PtP4F12 (#217) was studied in r2SCAN + spin-orbit coupling, where its valence spin splitting equals 2 meV and its conduction spin splitting equals 0.00 meV.

calcium magnesium silicide (#189) was studied in r2SCAN, where its electron mass (in the ab plane) equals 0.44 m_e and its electron mass (along c) equals 0.082 m_e.

Tl2BaCr2O8 (#166) was studied in HSE06, where its calculated band gap equals 3.55 eV.

SrCuVTe3 (#11) was studied in r2SCAN+rVV10, where its quadrupole coupling size (Cu) equals 6.78 MHz, its highest NQR line (Cu) equals 3.53 MHz, its field gradient Vzz (V) equals 2.09 ×10²¹ V/m², its field gradient's asymmetry (V) equals 0.85, its quadrupole coupling size (V) equals 2.63 MHz and its highest NQR line (V) equals 0.520 MHz.

An iridium vacancy (V_Ir) in IrPS (#198) (optimal growth conditions for forming the defect) was studied in r2SCAN with HSE06 band edges (remark: further charges may be stable), where its formation energy with Fermi level at valence band top (charge +3) equals 1.18 eV, its formation energy with Fermi level at valence band top (charge +2) equals 1.70 eV, its formation energy with Fermi level at valence band top (charge +1) equals 2.41 eV, its formation energy with Fermi level at valence band top (charge 0) equals 3.30 eV, its formation energy with Fermi level at valence band top (charge -1) equals 4.75 eV and its formation energy with Fermi level at valence band top (charge -2) equals 6.57 eV.

Within r2SCAN, Sc5SiS4 (#87) is found to have a root mean square Fermi speed of 0.62 ×10⁶ m/s, a coupling weighted logarithmic mean phonon energy of 23 meV, a coupling weighted root mean square phonon energy of 26 meV, a lambda times mean square phonon energy of 250 meV², a phonon energy below which half of lambda lies of 22 meV and a highest phonon energy of 49 meV.

Within r2SCAN+rVV10, C14H32Gd2O28 (#2) is found to have a site moments (Gd) of 6.88 μB.

MgBe6N4 (#166) was studied in r2SCAN, where its magnetic moment equals 0.00 μB/atom.

When BN (P63/mmc) at ambient pressure is measured, the volume is 9.04 Å³/atom (diffraction). Within LDA, h-boron nitride (#194) (under an applied pressure of 2 GPa) is found to have a volume of 8.2 Å³/atom.

rock-salt thulium antimonide was studied in HSE06, where its undoped Seebeck coefficient with scattering by density of states (300 K) equals -2 μV/K, its undoped Seebeck coefficient with scattering by density of states (600 K) equals -3 μV/K and its undoped Seebeck coefficient with scattering by density of states (900 K) equals -4 μV/K.

Within r2SCAN+rVV10, K2C6O4Br2·2H2O (#14) is found to have an electrons per atom (filled shells, K 3p) of 6.0, a band centre from the valence band top (filled shells, K 3p) of -12.44 eV, an electrons per atom (filled shells, H 1s) of 0.4, a band centre from the valence band top (filled shells, H 1s) of -7.71 eV, an electrons per atom (filled shells, C 2p) of 2.2 and a band centre from the valence band top (filled shells, C 2p) of -5.73 eV.

Within r2SCAN, Hf4C2Bi (#166) is found to have an electrons per atom (filled shells, Bi 6p) of 3.4 and a band centre from the Fermi level (filled shells, Bi 6p) of -3.93 eV.

Ca3BiTe (#64) was studied in r2SCAN+rVV10 shifted to the HSE06 gap, where its calculated onset above band gap equals 0.35 eV, its onset of direct absorption at 10 per μm equals 1.22 eV, its direct absorption at 589 nm equals 10 per μm and its efficiency of an ideal solar cell 0.5 μm thick by direct absorption equals 14.9 %.

Bi2HgF12 (#2) was studied in r2SCAN+rVV10, where its mean Bader basin volume (Bi) equals 11.7 Å³, its mean Bader basin volume (Hg) equals 17.7 Å³ and its mean Bader basin volume (F) equals 14.7 Å³.

Within r2SCAN+rVV10, Sr6Bi2NS (#225) is found to have an absorption of a small sphere in water (400 to 700 nm) of 7.2 μm²/μm³ and an absorption of a small sphere in water (700 to 1350 nm) of 13 μm²/μm³.

GdTi2O5 (#55) was studied in r2SCAN+U, where its bulk over shear modulus equals 2.24, its longitudinal sound speed equals 6.61 km/s, its transverse sound speed equals 3.50 km/s, its mean sound speed equals 3.91 km/s, its Debye temperature equals 509 K and its minimum lattice thermal conductivity equals 1.4 W/(m K).

Within r2SCAN+U, Cu4OF6 (#137) is found to have a field gradient Vzz (Cu) of 22.4 ×10²¹ V/m², a field gradient's asymmetry (Cu) of 0.32, a quadrupole coupling size (Cu) of 119 MHz, a highest NQR line (Cu) of 60.5 MHz, a field gradient Vzz (O) of -0.79 ×10²¹ V/m² and a field gradient's asymmetry (O) of 0.00.

Ni2RhInB (#123) was studied in r2SCAN, where its resistivity times mean free path along worst axis equals 13.8 ×10⁻¹⁶ Ω m².

Ag2Co3F8 (C2/m) was studied in r2SCAN+U (remark: without LO-TO splitting), where its highest zone-center phonon equals 442 cm-1.

CsRbMnF5 (#47) was studied in r2SCAN+U, where its energy above hull equals 0.0 meV/atom and its density equals 3.78 g/cm³.

CaAl2Te4 (I422) was studied in r2SCAN+rVV10, where its electron mass (in the ab plane) equals 0.32 m_e and its electron mass (along c) equals 0.27 m_e.

Paired Bi-on-Sc and Sc-on-Bi antisites in bismuth scandate (#15) (charge: 0) was studied in r2SCAN, where its energy to exchange two nearby atoms equals 1.90 eV.

TaW2Mo (#6) was studied in EAM (force field), where its volume equals 16.3 Å³/atom.

Cu3MnS4 (#215) was studied in r2SCAN + spin-orbit coupling, where its orbital moments (spins along c, Cu) equals 0.010 μB and its orbital moments (spins along a, Cu) equals 0.006 μB.